We ran r2SCAN+rVV10 on P63/mmc Ti2AlN(10-10) on F-43m CdSe(110) and found that its shortest interatomic distance across the interface is 2.43 Å and its dipole potential step across the interface is -0.34 eV. When CuZn on BP(001) is calculated with r2SCAN with HSE06 band edges (remark: this method failed its lab check), the n-type Schottky barrier height is 1.04 eV and the p-type Schottky barrier height is 0.91 eV. We ran HSE06 on ordered Zr$_{0.5}$Ti$_{0.5}$NiSi (space group #115) and found that its calculated smallest direct gap is 0.993 eV, its Hill shear modulus is 97.86 GPa, its VRH-averaged elastic modulus E is 245.5 GPa, its elastic stiffness constant C$_{11}$ is 303.0 GPa, its elastic stiffness constant C$_{12}$ is 93.38 GPa and its elastic stiffness constant C$_{13}$ is 103.6 GPa. When GePbN2O (space group Cm, monoclinic) is calculated with r²SCAN (remark: doubtful), the direction-averaged hole mass m$_{h}$ (harmonic mean) is 2.816 m₀. We ran HSE06 on CdAg$_{2}$SiS$_{4}$ (space group #31) and found that its calculated bandgap energy is 2.24 eV. When CdAg2SiS4 (Pmn21) is measured, the band gap is 2.56 eV (powder, diffuse reflectance). When phenacite (beryllium orthosilicate) is calculated with r²SCAN, the theoretical density is 2.96 g cm⁻³, the energy relative to the most stable decomposition products is -17 meV/atom and the cohesive energy is 6.36 eV/atom. As measured, it has a density of 3 g/cm³ (phenacite). When a-Ge$_{0.35}$Te$_{0.17}$Se$_{0.48}$ is calculated with r2SCAN+rVV10 (remark: a learned potential made the glass), the electronic contribution to the dielectric constant is 8.86 and the static permittivity ε$_{s}$ is 14.7. We ran r2SCAN with HSE06 band edges on a missing oxygen atom in magnesium aluminium oxide spinel (space group #227) (remark: further charges may be stable) and found that its spectral width of the emission at T = 300 K (e⁻ capture, initial q = +2) is 0.79 eV. We ran G₀W₀@HSE06 with spin-orbit coupling on strontium pyroantimonate (space group #74) (start: HSE06) and found that its calculated bandgap energy is 4.52 eV. Measurements on Sr2Sb2O7 (Imma) find a band gap of 4.0 eV (weberite). We ran MACE-MPA-0 (machine-learned potential) on GaIn$_{2}$La$_{3}$ (space group #164) (biaxial ε$_{∥}$ = +1.6%, (11$\bar{2}$0) plane) and found that its volume per atom is 30.1 Å³ per atom. When Ga$_{4}$AuAg$_{4}$ (space group #139) is calculated with r²SCAN, the interband ε$_{2}$ at 3 eV is 8.9 and the interband ε$_{2}$ at 5 eV is 3.2. When Ga6Te2Se3S (space group Cm) is calculated with rev-vdW-DF2, the CBM effective mass is 0.19 m₀. When InAgPdMg (space group #216) is calculated with r²SCAN, the interband ε$_{2}$ at 0.5 eV is 30, the interband ε$_{2}$ at 0.75 eV is 6.1, the interband ε$_{2}$ at 1 eV is 2.4, the interband ε$_{2}$ at 1.25 eV is 1.3, the interband ε$_{2}$ at 1.5 eV is 0.87 and the interband ε$_{2}$ at 2 eV is 0.71. When Ir$_{2}$OsTi(221) surface (space group #123) is calculated with r²SCAN, the E$_{surf}$ is 2.89 J m⁻². When VZrO$_{4}$F (space group #12) (300 K) is calculated with r²SCAN, the κ$_{ph}$ ∥ a is 3.1 W/m·K, the lattice thermal conductivity κ$_{l}$ in the b direction is 2.4 W/m·K and the lattice thermal conductivity along [001] is 2.9 W/m·K. When X1-thulium monosilicate is calculated with r²SCAN, the c$_{v}$ at 298 K is 0.321 J/g·K.